{"compound": "Pd₈Se (palladium selenide)", "space_group": "P-62m, No. 189", "method": "DFT-r2SCAN", "mean imaginary part of the interband dielectric function from 800 to 2500 nm": 74}
{"compound": "Li2GeF6", "space_group": "P42/mnm", "system": "(101) surface, 8.1 Å film", "method": "N12", "remark": "doubtful: it includes the strain energy of another functional's geometry", "surface formation energy [J/m²]": 0.22}
{"compound": "BaAl2Si2", "space_group": "P-3m1", "method": "DFT-HSE06", "calculated electronic band gap [eV]": 0.00}
{"compound": "GaPSe₄", "space_group": "I-4, No. 82", "method": "r2SCAN+rVV10 shifted to the HSE06 gap", "real part of the refractive index at 589 nm with the electric field perpendicular to c": 2.83, "refractive index for 589 nm light polarised parallel to the c-axis": 2.77}
{"compound": "Mn₂Ga₂Ge (manganese gallium germanide)", "space_group": "P-3m1, No. 164", "method": "SevenNet-0 (machine-learned potential)", "remark": "without LO-TO splitting", "highest optical phonon frequency at Γ [cm^-1]": 233}
{"compound": "EuIr2Si2", "space_group": "I4/mmm", "method": "B3LYP", "T_Debye [K]": 347, "lab value": "Debye temperature = 270 K (single crystal, calorimetric, low-temperature specific heat)"}
{"compound": "Ga₃InNAs₃", "space_group": "Amm2, No. 38", "method": "BEEF-vdW", "volume per atom [Å³ per atom]": 22.3}
{"compound": "GdCu2O4", "space_group": "C2/c", "system": "(11-1) surface, ending in O over GdO, from the bulk band edges", "method": "DFT-r2SCAN", "surface IP [eV]": 4.81}
{"compound": "CaAgAlF₆ (calcium silver aluminum fluoride)", "space_group": "P-31c, No. 163", "method": "DFT-r2SCAN", "modulus of rigidity (G) [GPa]": 16.0, "Young's modulus [GPa]": 43.3, "transverse contraction ratio": 0.36, "ρ_calc [g/cm^3]": 3.84, "bulk modulus of elasticity [GPa]": 38.3, "universal anisotropy factor A_U": 1.7}
{"compound": "RaH2SiP4O14", "space_group": "P-1", "method": "r2SCAN shifted to the HSE06 gap", "direct absorption edge (α = 1 μm⁻¹) [eV]": 8.46, "calculated energy difference ΔE (absorption onset minus band gap) [eV]": 0.78, "direct absorption edge (α = 10 μm⁻¹) [eV]": 9.23, "absorption coefficient at 589 nm from direct transitions [per μm]": 0.00, "photovoltaic efficiency limit of a 0.5 μm film from direct optical transitions [%]": 0.0}
{"compound": "Y-Bi compound Y₂Bi", "space_group": "Pnma, No. 62", "method": "r2SCAN+rVV10", "net magnetic moment μ [μ_B/atom]": 0.37}
{"compound": "cubic Cs₂TlAgCl₆", "method": "r2SCAN+rVV10", "DOS at E_F with SOC [per eV per atom]": 0.03}
{"compound": "HgGa₂I₂ (mercury gallium iodide)", "space_group": "R-3m, No. 166", "method": "r2SCAN+rVV10", "average QTAIM charge of Hg [e]": -0.17, "average QTAIM charge of Ga [e]": 0.53, "average QTAIM charge of I [e]": -0.44}
{"compound": "Li3YBi2Se6", "space_group": "C2/m", "method": "DFT-r2SCAN", "E(VB) − E(VB−1) [eV]": 0.51}
{"compound": "chalcopyrite copper aluminum disulfide", "space_group": "I-42d, No. 122", "method": "DFT-HSE06", "p-type Fermi surface complexity factor calculated with the HSE06 hybrid functional": 0.9, "HSE06 hole effective mass along the lightest direction [m_0]": 0.98, "largest eigenvalue of the HSE06 hole effective mass tensor [m_0]": 1.50, "HSE06 minimum direct VB1–VB2 splitting near the VBM [eV]": 0.09, "assured p-type complexity factor at the HSE06 level": 0.9, "assured HSE06 hole DOS effective mass [m_0]": 1.17}
{"compound": "ScGaO₃ (scandium gallium oxide)", "space_group": "P6₃cm, No. 185", "system": "Ta substitutional on Sc", "method": "r2SCAN, against HSE06's band edges", "depth ΔE of the deepest defect level from the closer of E_c and E_v [eV]": 0.89}
{"compound": "AcAlRuO₆ (actinium aluminum ruthenium oxide)", "space_group": "P-31c, No. 163", "method": "DFT-r2SCAN", "electron effective mass in the ab plane [m_0]": 4.9, "electron effective mass along the c axis [m_0]": 4.9}
{"compound": "ZrFe₆Ge₆ (zirconium iron germanide)", "space_group": "P6/mmm, No. 191", "method": "PBEsol+DMFT at 600 K with a fixed double counting", "relative DMFT spectral weight of the magnetic ions at the poorer gap edge (taken as 0 for no gap or a gap set by a wide band) [%]": 0.00, "DMFT lasting moment m averaged over the Fe sites [μB]": 1.20}
{"compound": "LaPN₂", "space_group": "C2/c, No. 15", "method": "DFT-r2SCAN", "E_hull [meV atom⁻¹]": 203, "cohesive energy [eV per atom]": 5.39, "ρ_calc [g/cm^3]": 4.69}
{"compound": "HfCoP", "space_group": "Pnma", "system": "electrons", "method": "HSE06 + spin-orbit coupling", "Seebeck coefficient (1e+18 cm⁻³ doping, 900 K) [μV/K]": -39, "Seebeck coefficient (1e+19 cm⁻³ doping, 900 K) [μV/K]": -40, "Seebeck coefficient (1e+20 cm⁻³ doping, 900 K) [μV/K]": -47, "Seebeck coefficient (1e+21 cm⁻³ doping, 900 K) [μV/K]": -61}
{"compound": "Cs₂W₃O₉(TeO₃)", "space_group": "P6₃, No. 173", "method": "DFT-r2SCAN", "E_hull [meV atom⁻¹]": 0.0, "cohesive energy [eV per atom]": 5.61, "ρ_calc [g/cm^3]": 6.45, "spin-orbit-corrected formation energy per atom [eV per atom]": -2.178}
{"compound": "U4PuO10", "space_group": "R-3m", "method": "r2SCAN+U", "plasma frequency [eV]": 1.09, "√⟨v_F²⟩ [×10⁵ m/s]": 1.92, "resistivity–mean free path product (ρλ) [×10⁻¹⁶ Ω m²]": 82.4, "ħω_p,min [eV]": 0.03, "Drude plasma energy (maximum over directions) [eV]": 1.33, "product of bulk resistivity and mean free path (ρ_0λ) along the optimal axis [×10⁻¹⁶ Ω m²]": 55.0}
{"compound": "ordered SnTe₀.₅S₁.₅", "space_group": "C2/m, No. 12", "system": "Al substitutional on Sn, Wyckoff position 4i (0.25, 0, 0.5), at the chemical potential limit that most favours the defect", "method": "r2SCAN+rVV10 with HSE06 band edges", "formation energy in the +1 charge state with the Fermi level at the valence band maximum [eV]": 1.53, "formation energy in the 0 charge state with the Fermi level at the valence band maximum [eV]": 1.13, "formation energy in the -1 charge state with the Fermi level at the valence band maximum [eV]": 1.53}
{"compound": "La-Co-Bi compound La₃CoBi", "space_group": "Pm-3m, No. 221", "method": "r2SCAN+rVV10", "real part of the relative permittivity at 633 nm": 5.3, "imaginary dielectric function ε_2(633 nm)": 13}